{"formula": "Mo3Ag", "sg": "P2/m", "xc": "HSE12s", "DOS near E_F (about ±0.2 eV) [states/eV per atom]": 0.481, "mean carrier speed at the Fermi energy [10⁵ m/s]": 5.079}
{"formula": "InZr2N2", "sg": "P4/nmm", "xc": "DFT-r2SCAN", "D_calc [g/cm³]": 7.03, "energy relative to competing phases [meV atom⁻¹]": 78, "cohesive energy (E_coh) [eV atom⁻¹]": 6.16, "N(E_F) [per eV per atom]": 0.34}
{"formula": "Ga3Bi2", "sg": "R-3c", "xc": "r2SCAN+rVV10", "reflectance at 450 nm [%]": 66, "reflectance at 550 nm [%]": 68, "reflectance at 633 nm [%]": 66, "reflectance at 650 nm [%]": 66}
{"formula": "Sc3Zr", "sg": "Pmmn", "xc": "DFT-r2SCAN", "single-crystal elastic constant C11 [GPa]": 106, "single-crystal elastic constant C12 [GPa]": 40.2, "single-crystal elastic constant C13 [GPa]": 40.2, "single-crystal elastic constant C22 [GPa]": 116, "single-crystal elastic constant C23 [GPa]": 43.7, "single-crystal elastic constant C33 [GPa]": 114}
{"formula": "V2RhGa", "sg": "I4/mmm", "xc": "DFT-r2SCAN", "gallium 4p occupation number per atom": 2.5, "Ga 4p-band center vs. E_F (occupied states) [eV]": -3.47}
{"formula": "SnS", "sg": "Imm2", "case": "+2% uniaxial strain along [001]", "xc": "rev-vdW-DF2", "calculated E_g [eV]": 0.00, "measured": "unstrained SnS (alpha-SnS, orthorhombic Pnma): band gap 1.05 eV"}
{"formula": "K2FeO3", "sg": "C2/c", "xc": "DFT-HSE06", "calculated direct band gap [eV]": 2.25}
{"formula": "Cs3Al2Sb3", "sg": "P2_1/m", "case": "interstitial aluminum (Al_i)", "xc": "r2SCAN+rVV10 with HSE06 band edges", "transition level ε(2+/1+) measured from the VBM [eV]": 0.19, "transition level ε(2+/1+) measured down from the CBM [eV]": 1.07, "transition level ε(1+/0) measured from the VBM [eV]": 0.91, "donor ionization energy (1+/0) [eV]": 0.34}
{"formula": "Fe2GaGe", "sg": "I4/mmm", "xc": "DFT-r2SCAN", "spin-spiral energy gain over the lowest collinear state [meV per magnetic atom]": 0.0, "twist rate of the spin spiral [° per nm]": 0, "spin-spiral turn angle between the closest neighbors that turn, measured from collinear alignment [deg]": 0.00, "relative reduction in the energy cost of a spin twist due to competing magnetic couplings [%]": 60}
{"formula": "VTe2", "sg": "C2/m", "xc": "r2SCAN+rVV10", "E_form [eV atom⁻¹]": -0.45}
{"formula": "LaNbSn", "sg": "P4/nmm", "xc": "DFT-r2SCAN", "N(E_F) [per eV per atom]": 0.44}
{"formula": "CsYInTe3", "sg": "P2_1/m", "xc": "r2SCAN+rVV10", "avg. Bader vol. (Cs) [Å³]": 39.5, "avg. Bader vol. (Y) [Å³]": 16.3, "avg. Bader vol. (In) [Å³]": 26.6, "avg. Bader vol. (Te) [Å³]": 49.3}
{"formula": "HfSc2Au", "sg": "P4/mmm", "xc": "DFT-PBEsol", "cell volume per atom [Å^3/atom]": 20.5}
{"formula": "Na2PuGeTe4", "sg": "P2/m", "xc": "r2SCAN+rVV10", "absolute value of the spin moment μ_S at the Pu site (SOC included) [μB]": 4.33}
{"formula": "BaCa6V4O17", "sg": "R-3m", "xc": "DFT-r2SCAN", "modulus of rigidity [GPa]": 38.5, "Young's modulus of elasticity [GPa]": 101, "Poisson ratio": 0.31, "D_calc [g/cm³]": 3.58, "bulk modulus of elasticity [GPa]": 89.1, "elastic anisotropy index Aᵁ": 0.16}
{"formula": "Hf3Ru4P4", "sg": "Immm", "xc": "DFT-r2SCAN", "cell volume per atom [Å^3/atom]": 14.8}
{"formula": "aluminium orthovanadate", "sg": "I-4", "case": "molybdenum dopant on a vanadium site (Mo_V)", "xc": "DD-RSH-CAM", "transition level ε(1+/0) measured from the VBM [eV]": 5.43, "donor ionization energy (1+/0) [eV]": 2.90}
{"formula": "RbNbB2O6", "sg": "Pmn2_1", "xc": "DFT-r2SCAN", "longitudinal e_max [C m⁻²]": 0.29, "highest longitudinal piezoelectric charge constant d [pC/N]": 2.0, "maximum shear piezoelectric coefficient d [pC/N]": 5.0, "absolute hydrostatic piezoelectric constant d_h [pC/N]": 3.2, "maximum longitudinal piezoelectric voltage coefficient [mV m/N]": 20.3, "max. thickness-mode k² [%]": 0.7}
{"formula": "ordered Ba0.375Sr0.125Ca0.5", "sg": "Pmn2_1", "xc": "DFT-r2SCAN", "E_form [eV atom⁻¹]": -0.01}
{"formula": "D03 Fe3Ge", "case": "platinum dopant on a germanium site (Pt_Ge), 1 out of 8", "xc": "DFT-r2SCAN", "substitution energy [eV]": -0.43}
{"formula": "monoclinic vaterite (calcium carbonate)", "sg": "C2/c", "xc": "DFT-r2SCAN", "energy above the hull (EAH) [meV atom⁻¹]": 7, "cohesive energy (E_coh) [eV atom⁻¹]": 6.07, "D_calc [g/cm³]": 2.66, "measured": "CaCO3 (R-3c): cohesive energy 2850 kJ/mol (standard enthalpy of atomization); CaCO3 (calcite, R-3c): density 2.715 g/cm³"}
{"formula": "α-uranic oxide", "sg": "P-3m1", "xc": "DFT-HSE06", "calculated E_g [eV]": 3.05, "measured": "UO3 (P-3m1): band gap 2.26 eV (film, UV-vis spectroscopy)"}
{"formula": "InS", "sg": "Pnnm", "case": "S 2p core level, reference: 2H-TaS2, in space group 194", "xc": "DFT-r2SCAN", "binding energy with respect to the top of the valence band [eV]": 160.66, "XPS chemical shift [eV]": -0.15, "core-level binding energy shift due to initial-state effects [eV]": -0.45, "final-state contribution to the core-level shift [eV]": 0.30}
{"formula": "RaCr2Bi2", "sg": "I4/mmm", "case": "external pressure of 1 GPa", "xc": "DFT-r2SCAN", "cell length a [angstrom]": 4.844, "cell parameter along the c axis [angstrom]": 12.60, "D_calc [g/cm³]": 8.403, "average nearest-neighbor distance [angstrom]": 3.024, "shortest center-to-vertex distance in the Ra coordination polyhedron [angstrom]": 3.822, "maximum distance from Ra to its first-shell neighbors [angstrom]": 3.973}